{"compound": "Hf2NiCu3In2", "space_group": "P3m1", "method": "r2SCAN meta-GGA", "mean net atomic charge of Hf from Bader analysis [e]": 1.57, "mean net atomic charge of Ni from Bader analysis [e]": -0.92, "mean net atomic charge of Cu from Bader analysis [e]": -0.72, "mean net atomic charge of In from Bader analysis [e]": -0.03}
{"compound": "ZrF4", "space_group": "P21/c", "system": "(110) surface, ending in half a plane of F over F, half a plane of F and F, from the bulk band edges", "method": "r2SCAN meta-GGA", "surface EA [eV]": 4.91}
{"compound": "Mg3Sb2", "space_group": "P-3m1", "system": "holes in the valence band", "method": "HSE06+SOC", "thermopower S with 1e+18 carriers/cm³ at 600 K [μV/K]": 327, "thermopower S with 1e+19 carriers/cm³ at 600 K [μV/K]": 274, "thermopower S with 1e+20 carriers/cm³ at 600 K [μV/K]": 113}
{"compound": "Cu2CdGeS4", "space_group": "I-42m", "method": "r2SCAN meta-GGA", "remark": "without LO-TO splitting", "top zone-centre optical mode [cm^-1]": 375, "experimental value": "Cu2CdGeS4 (Pmn21): highest zone-centre phonon 388 cm⁻¹ (powder, 295 K, micro-Raman)"}
{"compound": "Cs2TlAl3F12", "space_group": "R-3m", "method": "r2SCAN shifted to the HSE06 gap+SOC", "real part of the refractive index at 589 nm with the electric field perpendicular to c": 1.54, "refractive index n_c at 589 nm": 1.53}
{"compound": "CuZn(SO4)2", "space_group": "C2/m", "method": "r2SCAN meta-GGA", "effective mass of electrons normal to the (100) plane [m₀]": 6.4, "electron effective mass along b [m₀]": 11}
{"compound": "PdCo7Si2Ge2", "space_group": "Pm", "system": "neutral Si-on-Ge antisite (site 1 of 2), 24-atom cell, from the pure elements", "method": "DFT (PBEsol)", "formation enthalpy [eV]": -0.90}
{"compound": "Sc2SiO5", "space_group": "I4_1/amd", "system": "electron carriers", "method": "HSE06+SOC", "(PF/τ)_max (300 K) [×10¹⁰ W/(m K² s)]": 3.6, "(PF/τ)_max (600 K) [×10¹⁰ W/(m K² s)]": 9.8, "(PF/τ)_max (900 K) [×10¹⁰ W/(m K² s)]": 17}
{"compound": "zinc-blende BN", "system": "Al hopping between interstitial positions, 1+ charge state", "method": "CCSD(T) embedded in RPA+", "remark": "At the highest saddle the closed shell isn't the lowest electronic state; A doubles amplitude reaches 0.18, so one determinant may be a poor start; this method missed its lab check", "migration energy for three-dimensional diffusion [eV]": 4.16}
{"compound": "ScMgAg4", "space_group": "C2/m", "method": "r2SCAN meta-GGA", "Sc 3d contribution to N(E_F) in states per eV per Sc atom": 1.11, "Ag 4d contribution to N(E_F) in states per eV per Ag atom": 0.034}
{"compound": "NiPtSi2", "space_group": "P21/m", "method": "PBEsol+SOC", "root mean square electron velocity on the Fermi surface [×10⁶ m/s]": 0.50, "logarithmic average phonon frequency ω_log [meV]": 19, "coupling-weighted RMS phonon energy [meV]": 25, "product λ⟨ω²⟩ of electron-phonon coupling strength and mean-square phonon energy [meV²]": 250, "phonon energy ħω where cumulative λ(ω) reaches λ/2 [meV]": 18, "phonon cutoff energy [meV]": 53}
{"compound": "CoPSe", "space_group": "Pbca", "system": "N_Se", "method": "r2SCAN with HSE06 band edges", "remark": "further charges may be stable", "number of unpaired electrons (q = 0)": 1, "number of unpaired electrons (q = -1)": 0.00}
{"compound": "PdAsS", "space_group": "P2_13", "method": "r2SCAN meta-GGA", "As–S nearest-neighbor distance [Å]": 2.26, "Pd–As nearest-neighbor distance [Å]": 2.51}
{"compound": "NaC4N3", "space_group": "P-1", "method": "r2SCAN meta-GGA", "modulus of rigidity (G) [GPa]": 6.2, "modulus of elasticity in tension [GPa]": 16.8, "transverse contraction ratio": 0.35, "ρ_calc [g/cm^3]": 1.52, "inverse volume compressibility [GPa]": 14.7, "universal anisotropic index": 7.4}
{"compound": "Ca2RuPtSn4", "space_group": "Amm2", "method": "r2SCAN meta-GGA", "modulus of rigidity (G) [GPa]": 39.4, "modulus of elasticity in tension [GPa]": 101, "transverse contraction ratio": 0.28, "ρ_calc [g/cm^3]": 7.85, "inverse volume compressibility [GPa]": 76.4, "universal anisotropic index": 0.92}
{"compound": "AcAlNpO6", "space_group": "P312", "method": "r2SCAN+U", "μ_Np [Bohr magnetons]": 1.06, "μ_O [Bohr magnetons]": -0.05}
{"compound": "TiTaMnFe", "space_group": "F-43m", "method": "r2SCAN meta-GGA", "Ti 3d contribution to N(E_F) in states per eV per Ti atom": 0.20, "Ta 5d contribution to N(E_F) in states per eV per Ta atom": 0.14, "Mn 3d contribution to N(E_F) in states per eV per Mn atom": 0.21, "Fe 3d contribution to N(E_F) in states per eV per Fe atom": 0.13}
{"compound": "ScMg4", "space_group": "I4/m", "method": "r2SCAN meta-GGA", "Sc 3d contribution to N(E_F) in states per eV per Sc atom": 1.65}
{"compound": "Na2Cu(CO3)2·3H2O", "space_group": "P21/c", "method": "r2SCAN+rVV10", "net spin moment [μB per atom]": 0.05}
{"compound": "Mn3Cu4Ge2", "space_group": "P-62m", "method": "r2SCAN meta-GGA", "principal component of the electric field gradient at the manganese site [×10²¹ V/m²]": 1.84, "quadrupole asymmetry parameter for manganese": 0.75, "magnitude of C_Q(Mn) [MHz]": 14.7, "highest nuclear quadrupole resonance frequency of manganese [MHz]": 4.05, "principal component of the electric field gradient at the germanium site [×10²¹ V/m²]": 8.73, "quadrupole asymmetry parameter for germanium": 0.00}
{"compound": "DyAlO3", "space_group": "Pnma", "method": "harmonic phonons in HSE06 (as a correction to r2SCAN's)", "first moment of the normalized HSE06 phonon DOS [cm^-1]": 399.6, "E_ZPE from HSE06 phonons [meV atom⁻¹]": 74.3, "HSE06 frequency of the lowest cell-doubling zone-boundary mode (imaginary modes shown as negative) [cm^-1]": 79, "highest phonon wavenumber from the HSE06 hybrid functional [cm^-1]": 757}
{"compound": "MgHg3S2Te2", "space_group": "Amm2", "system": "in the unit cell of CdHg3S2Te2", "method": "PET-OMAD-S (machine-learned potential)", "lowest zone-center optical phonon frequency (negative if imaginary) [cm^-1]": 15.67}
{"compound": "ZrSi2 on Si(110), with segregated Pt", "method": "r2SCAN with HSE06 band edges", "remark": "this method failed its lab check", "Schottky barrier height for electrons [eV]": 0.69, "Schottky barrier height for holes [eV]": 0.43}
{"compound": "Ni2ZnP2", "space_group": "C2/m", "method": "r2SCAN meta-GGA", "CIELAB lightness": 75, "CIELAB a*": 0.00, "CIELAB b*": 2, "CIELAB chroma C*": 2}